When FePt12In3 [P4/mmm] is calculated with r²SCAN, the total magnetic moment per atom is 0.33 μB per atom.
We ran r²SCAN on Zr2Ta3Re [P63/mmc] and found that its total magnetic moment per atom is 0.00 μB per atom.
When W2Mo2Mn [R-3m] is calculated with r²SCAN, the total magnetic moment per atom is 0.00 μB per atom.
We ran HISS on a (010) slab of Ba2CoN2 [C2/m] (d_slab = 5.6 Å) and found that its total magnetic moment per atom is 0.60 μB per atom.
We ran r²SCAN on MgZnGeO3 [P-1] and found that its total magnetic moment per atom is 0.00 μB per atom.
We ran r2SCAN+U on NaPbFeO4 [Pmc21] and found that its total magnetic moment per atom is 0.00 μB per atom.
We ran r²SCAN on La9Cu4Pd5O18 [P4/mmm] and found that its total magnetic moment per atom is 0.00 μB per atom.
We ran r2SCAN+rVV10 on AlIrCl6 [C2] and found that its total magnetic moment per atom is 0.00 μB per atom.
When PuMnBe2H8 [P-31m] is calculated with r²SCAN, the total magnetic moment per atom is 0.00 μB per atom.
We ran r²SCAN on Ba4Ni [Fdd2] and found that its total magnetic moment per atom is 0.03 μB per atom.
We ran r2SCAN+rVV10 on C22H20CoN6O10 [P-1] and found that its total magnetic moment per atom is 0.05 μB per atom.
Experiment gives YCo5 (P6/mmm) a saturation moment per atom of 1.388 μB. When YCo5 [P6/mmm] is calculated with r²SCAN, the total magnetic moment per atom is 1.32 μB per atom.
We ran r2SCAN+U on Mg14CoAlO16 [P4/mmm] and found that its total magnetic moment per atom is 0.00 μB per atom.
When Sr2ZnReO6 [I4/m] is calculated with r²SCAN, the total magnetic moment per atom is 0.10 μB per atom.
When RhPd8Pt2 [C2/m] is calculated with r²SCAN, the total magnetic moment per atom is 0.51 μB per atom.
We ran LDA on Fr2RhF5 [P4/mmm] (biaxial ε∥ = -2%, (001) plane) and found that its total magnetic moment per atom is 0.04 μB per atom.